Task: estimate the r²SCAN+rVV10 result for CrVSe4 (space group P-6m2).
Answer: magnetisation 0.095 T

Task: estimate the r²SCAN + spin-orbit coupling result for Nb3CoN (space group Cmcm).
Answer: orbital moments (spins along a, Co) 0.068 μB and orbital moments (spins along b, Co) 0.066 μB

Q: What does r²SCAN give for La2ZnN2 (space group I4/mmm)?
A: The mean Bader charge (La) is 1.64 e, the mean Bader charge (Zn) is 0.02 e and the mean Bader charge (N) is -1.66 e.

Task: estimate the r²SCAN result for Co3Sn2 (space group R-3m).
Answer: site moments (Co) 1.61 μB

Task: estimate the PBEsol+DMFT at 600 K with a fixed double counting result for Ti3InN (space group Pm-3m).
Answer: magnetic ions' share of the states at the poorer edge of the gap by DMFT, taken as 0 if there is no gap or a wide band sets it 0.00 %

Task: estimate the r²SCAN+rVV10 result for europium oxyiodide (space group P4/nmm).
Answer: quadrupole coupling size (I) 163 MHz and highest NQR line (I) 48.8 MHz

Q: What does PBEsol+DMFT give for MoVTe4 (space group P-6m2) (uniaxial strain ε = -1.5% along [1-100])?
A: The largest lasting moment of a d shell in the paramagnet is 0.770 μB, the largest instantaneous moment of a d shell is 2.008 μB and the mass enhancement of the quasiparticles is 1.739.

Task: estimate the r²SCAN result for YMg3Ag2 (space group C2/m).
Answer: width of hyperbolic range 0.00 eV and mean interband ε2 from 800 to 2500 nm 45

Task: estimate the r²SCAN+rVV10 result for Sc(OH)Br2·5H2O (space group P-1).
Answer: bulk modulus 23 GPa

Task: estimate the r²SCAN result for BaGa2O3S (space group Imm2).
Answer: bulk modulus 70 GPa

Q: What does HSE06 give for (NH4)2VOF4 (space group Pna21)?
A: The theoretical least direct gap is 4.10 eV.

Q: What does PBEsol give for Sc5FeS6 (space group P-31m) (remark: not the ground state)?
A: The volume is 17 Å³ per atom.

Q: What does r²SCAN + spin-orbit coupling give for p-type carriers in orthorhombic iron ditelluride (remark: The undoped crystal's own electrons and holes change the coefficient by 10 μV/K or more up to 10¹⁹ per cm³ at 600 K and up to 10²⁰ at 900 K, and the second set's often at heavier doping and lower temperature too. Those values hang on the gap, and on giving electrons and holes the same relaxation time. r2SCAN usually makes a gap too narrow)?
A: The highest power factor over relaxation time (300 K) is 5.1 ×10¹⁰ W/(m K² s), the highest power factor over relaxation time (600 K) is 13 ×10¹⁰ W/(m K² s) and the highest power factor over relaxation time (900 K) is 22 ×10¹⁰ W/(m K² s).

Q: What does r²SCAN+rVV10 give for CaLa6OsI12 (space group R-3)?
A: The mean Bader basin volume (Ca) is 14.5 Å³, the mean Bader basin volume (La) is 24.3 Å³, the mean Bader basin volume (Os) is 38.9 Å³ and the mean Bader basin volume (I) is 51.7 Å³.

Q: What does r²SCAN give for CdGeAsP (space group I212121)?
A: The electrons per atom (filled shells, Cd 4d) is 10, the band centre from the valence band top (filled shells, Cd 4d) is -8.55 eV, the electrons per atom (filled shells, Ge 4s) is 1.3, the band centre from the valence band top (filled shells, Ge 4s) is -9.76 eV, the electrons per atom (filled shells, Ge 4p) is 2.4 and the electrons per atom (filled shells, As 4s) is 1.7.

Q: What does r²SCAN+U give for K2Zr2O5 (space group Pnna)?
A: The volume is 15 Å³ per atom.
As measured, it has a volume of 15.36 Å³/atom (diffraction).